Crystal & Space group & Case & Method & Remark & Result & lab value \\
\hline
niobium telluride (Nb3Te2) & I4/mmm & - & a learned potential, harmonic, on a structure that the potential relaxed and DFT didn't & - & lowest Γ-point optical phonon frequency from a machine-learned potential (negative if imaginary) 48 1/cm; highest zone-centre mode wavenumber from an ML force field neglecting LO/TO splitting 267 1/cm; lowest cell-doubling zone-boundary phonon frequency (MLIP, imaginary modes shown as negative) 18 1/cm; most negative phonon frequency (MLIP, 0 if no imaginary modes) 0 1/cm; highest phonon frequency from a machine-learned interatomic potential 267 1/cm; average vibrational frequency calculated with a machine-learned force field 150 1/cm & - \\
Pb3Si3N8 & P-6 & - & r2SCAN & - & CBM effective mass 0.26 m0 & - \\
interface between Cu (001) and Ca-ended CaZrO3 (010) & - & - & r2SCAN+rVV10 with HSE06 band edges & - & n-type Schottky barrier 1.98 eV & - \\
gallium aluminum nitride (GaAl2N3) & Cc & - & r2SCAN & - & calculated smallest direct band-gap energy Eg,dir 3.86 eV & GaAl2N3 (alloy, P63mc): band gap 4.87 eV (film, optical transmittance and reflectance) \\
Pr2SiO4(CN2) & P-1 & (001)-oriented surface, terminated by ON over Pr, from the bulk band edges & HSE06 & 4f levels left out & VBM depth below vacuum 6.1 eV & - \\
cobalt niobium telluride (CoNbTe2) & P21/c & - & r2SCAN+rVV10 & - & elastic modulus c44 21.6 GPa; elastic modulus c55 33.0 GPa; elastic modulus c66 8.6 GPa; elastic modulus c15 -11.8 GPa; elastic modulus c25 -11.4 GPa; elastic modulus c35 -31.5 GPa & - \\
zinc iridium telluride (ZnIr2Te4) & Fd-3m & T = 300 K & r2SCAN+rVV10 & - & third- to second-order force ratio F3/F2 in percent at classical thermal displacements 15; four-phonon percentage of the total scattering rate of heat-carrying phonons 5; wave-like tunneling share of κL in percent 1 & - \\
Al2SeO6 & P42/mnm & - & r2SCAN & - & formation energy per atom -2.1 eV atom⁻¹ & - \\
diamond-cubic Ge & Fd-3m & As on Ge's site & r2SCAN with HSE06 band edges & further charges may be stable & (+/0) defect level above the top of the valence band 0.76 eV; (+/0) defect level below the bottom of the conduction band 0.00 eV & Ge (diamond, Fd-3m): defect level below the conduction band 0.014 eV (for As, donor), defect level below the conduction band 0.013 eV (for As, donor) \\
rhenium iron germanide (ReFeGe) & P63/mmc & - & r2SCAN & - & mass per unit volume 12.98 g cm⁻³; mean nearest-neighbour distance 2.495 Å; cell parameter a 4.214 Å; unit cell dimension c 5.237 Å; mean distance d_avg of the 14 nearest atoms from the Re site 2.742 Å & - \\
strontium calcium telluride (Sr2CaTe3) & P-3m1 & - & r2SCAN + SOC & - & intrinsic Seebeck coefficient along the a axis at 900 K -289 uV/K & - \\
I4/mmm MoSi2(110) on P41212 TeO2(110) & - & - & r2SCAN+rVV10 & - & shortest distance across the interface 1.70 Å; interface dipole -0.03 eV & - \\
dicopper sulfide & P43212 & chromium replacing copper & r2SCAN with HSE06 band edges & - & zero-phonon line energy E_ZPL for capture of a hole by the defect with charge 0 0.96 eV; Franck–Condon shift for hole capture at charge 0 0.09 eV; photoluminescence peak energy for radiative recombination of a valence-band hole with the defect in charge state 0 0.87 eV; emission FWHM at 300 K for hole capture in charge state 0 0.16 eV & - \\
titanium niobium carbide (TiNb2C2) & C2/c & - & r2SCAN & metallic, and in good metals electrons carry most of the heat & Wiedemann–Franz electronic thermal conductivity at 300 K 13 W m⁻¹ K⁻¹; B/G 2.11; speed of longitudinal sound waves 7.19 km/s; transverse elastic wave velocity vt 3.88 km/s; average speed of sound 4.33 km/s; Debye temperature TD 550 K; κL,min 1.5 W m⁻¹ K⁻¹ & - \\
Ba12SrAu5 intermetallic & Immm & - & r2SCAN & - & net spin magnetic moment including spin–orbit interaction 0.88 μB per formula unit & - \\
Ba6AsP2 & C2/m & - & r2SCAN+rVV10 & - & plasma frequency ωp 0.22 eV; rms Fermi velocity ⟨v_F²⟩^(1/2) 1.23 ×10⁵ m/s; lowest plasma frequency ωp 0.12 eV; largest intraband plasma frequency 0.29 eV; best-axis ρλ 847 ×10⁻¹⁶ Ω m²; current spin polarization -59 % & - \\
TlP5 & Pmc21 & - & r2SCAN & - & CBM effective mass 0.91 m0 & - \\
stibnite-type BiSbSe3 & - & tin replacing antimony, at the chemical potential limit most favorable to the defect & r2SCAN+rVV10 with HSE06 band edges & further charges may be stable & formation energy (charge +1, Fermi level at VBM) -0.02 eV; formation energy (charge 0, Fermi level at VBM) 0.57 eV; formation energy (charge -1, Fermi level at VBM) 1.06 eV & - \\
Bi2Si3O9 & P63/m & tin replacing bismuth & r2SCAN with HSE06 band edges & - & luminescence band width at 300 K for capture of an electron by the defect with charge 0 0.70 eV & - \\
Mg2Rh intermetallic & Cmcm & neutral oxygen interstitial, 36 atoms per supercell & PBEsol & - & density of states within about 0.4 eV of the Fermi energy 0.307 states/eV per atom & - \\
barium bismuth cobalt oxide (Ba2BiCoO6) & I4/mmm & (101)-oriented surface, terminated by half a layer of Co over O & r2SCAN & - & average surface stress (fxx + fyy)/2 (positive in tension) -1.3 N/m & - \\
MnP-type zirconium monotelluride & Pnma & - & r2SCAN & - & ħω_ph at 50% of cumulative ρ(77 K) 12 meV & - \\
rubidium silver sulfide (RbAg3S2) & C2/m & hydrogen interstitial & r2SCAN with HSE06 band edges & further charges may be stable & (+/-) defect level above the top of the valence band 1.04 eV; (+/-) defect level below the bottom of the conduction band 0.11 eV & - \\
Sc5Sn intermetallic & Cmmm & - & r2SCAN & - & density of states at the Fermi level with spin-orbit coupling 0.82 per eV per atom & - \\